DFT results

We ran GW (G0W0 from r2SCAN) on NaErS2 (R-3m) (remark: 4f levels left out) and found that its calculated electronic band gap is 4.08 eV.
We ran HSE06 on CoYBa2O5 (P21) and found that its calculated electronic band gap is 3.35 eV.
When ZrUBaO6 (P-31c) is calculated with r²SCAN, the calculated electronic band gap is 2.50 eV.
When C16H28Cl6MnN4 (P-1) is calculated with HSE06, the calculated electronic band gap is 4.29 eV.
When RuIn2O6 (P42/mnm) is calculated with r²SCAN, the calculated electronic band gap is 0.00 eV.
When a random alloy of ZnSn0.5Ge0.5As2 (I-42d) is calculated with HSE06, the calculated electronic band gap is 0.88 eV.
We ran HSE06 on FeLa4OS6 (Cm) and found that its calculated electronic band gap is 1.89 eV.
We ran HSE06 on Li2Ba3Cd2As4 (P-3m1) and found that its calculated electronic band gap is 1.00 eV.
When C10H12ClNO3S (P-1) is calculated with HSE06, the calculated electronic band gap is 4.80 eV.
We ran an optimally tuned hybrid with spin-orbit coupling on orthorhombic-I zirconia (Pbca) and found that its calculated electronic band gap is 5.90 eV. Measurements on ZrO2 (phase not stated) find a band gap of 5.8 eV (gate oxide).
We ran HSE06 on stibnite antimony trisulfide and found that its calculated electronic band gap is 1.96 eV. In the lab, Sb2S3 (Pnma) shows a band gap of 1.7 eV (orthorhombic stibnite, single crystal, optical absorption).
We ran HSE06 on VGa2I8 (C2/m) and found that its calculated electronic band gap is 2.48 eV.
When Mo4Gd4O11 (Pbam) is calculated with HSE06, the calculated electronic band gap is 1.16 eV.
We ran BEEF-vdW on BaSr3Sn2S8 (C2) and found that its calculated electronic band gap is 2.45 eV.
We ran HSE06 on Ag3CoSr4 (R-3m) (remark: not the ground state) and found that its calculated electronic band gap is 0.00 eV.
We ran HSE06 on PuLiRb2Br5 (Cmc21) and found that its calculated electronic band gap is 1.12 eV.